crystal, space group, system, theory, remark, highest phonon wavenumber at q = 0 (without LO–TO splitting) [cm⁻¹], measured
tetragonal CS2, P42/mnm, +1.5% (001) biaxial strain, PET-OMAD-S+D3(BJ) (machine-learned potential), doubtful: it relaxed to a cell whose proportions differ from the given one's by over 8%; without LO-TO splitting, 1516, unstrained CS2 (Cmce): highest zone-centre phonon = 1530 cm⁻¹ (ATR infrared)
tetragonal Na2GeMoN4, I-4, +1.6% [001] uniaxial strain, r2SCAN+D3(BJ)-ATM, without LO-TO splitting, 976, -
orthorhombic PbZn3SeTe3, Amm2, -, PET-OMat-S (machine-learned potential), without LO-TO splitting, 202, -
tetragonal Cd4ZnSeTe4, I-4m2, -, Stillinger-Weber (force field), without LO-TO splitting, 260, -
trigonal YSiBO5, P31, -, r2SCAN, without LO-TO splitting, 1165, -
pyrochlore Lu2Ti2O7, Fd-3m, at 6 GPa, r2SCAN, without LO-TO splitting, 829, -
MgZrNi4, F-43m, -, EAM (force field), without LO-TO splitting, 352, -
monoclinic NiPtPd8Bi2, C2/m, -, PBEsol, without LO-TO splitting, 203, -
tetragonal LiZnPO4, I-4, -, SevenNet-l3i5+D3(BJ) (machine-learned potential), without LO-TO splitting, 980, -
orthorhombic YSn2, Cmcm, -, r2SCAN, without LO-TO splitting, 183, -
monoclinic LaVO4, -, -, PBEsol, without LO-TO splitting, 885, "highest zone-centre phonon = 881 cm⁻¹ (monazite, infrared)"
monoclinic MgZn2STeSe, C2, -, PBEsol, without LO-TO splitting, 333, -